1. RbNdSe2 (R-3m): r2SCAN+rVV10 (remark: without LO-TO splitting) highest phonon wavenumber at q = 0 (without LO–TO splitting) 172 cm^-1
2. TiS₃ (P2₁/m): rVV10 (remark: without LO-TO splitting) highest phonon wavenumber at q = 0 (without LO–TO splitting) 530 cm^-1 [lab value: highest zone-centre phonon 556 cm⁻¹ (monoclinic, 300 K, Raman spectroscopy)]